crystal; space group; case; expt.; method; mean atomic volume [Å³/atom]
Cd2SeS; P3m1; -; -; r²SCAN+rVV10; 26.7
BaSbH; #160; -; -; r²SCAN-L; 30.3
YFe3CoB; P6/mmm; -; -; r2SCAN meta-GGA; 13.2
YPtSe; #129; -; -; r²SCAN+rVV10; 21.2
Y₂MnFe; #160; -; -; r²SCAN+rVV10; 23.7
BaSr2SnO; P4/mmm; -; -; MACE-MPA-0+D3(BJ) (machine-learned potential); 28.7
C₉H₄CoN₂O₄; #14; -; -; r²SCAN+rVV10; 9.6
Cu2HgSiSeTe3; Cm; -2.4% uniaxial strain along [100]; -; r2SCAN meta-GGA; 26.4
Pt₂SnVSe₆; #31; -; -; r²SCAN+rVV10; 21.8
KPS₂; #164; -; -; SCAN; 21.4
ordered Mg₀.₈Zn₀.₂Te; #160; -; -; vdW-DF2; 35.8
NbN; R3m; -; NbN (Fm-3m): volume = 10.52 Å³/atom (diffraction); r²SCAN-L; 10.9
Hf6AuIn; Pm-3; -; -; r2SCAN meta-GGA; 20.8
In3NAs2; P3m1; at 1 GPa; -; DFT (PBEsol); 23.2
ScAg₂Zn; #225; -; -; mBEEF; 17.5
NbPt3; Pm-3m; +0.75% uniaxial strain along [001]; unstrained NbPt3 (P21/m): volume = 15.35 Å³/atom (diffraction); r2SCAN meta-GGA; 15.7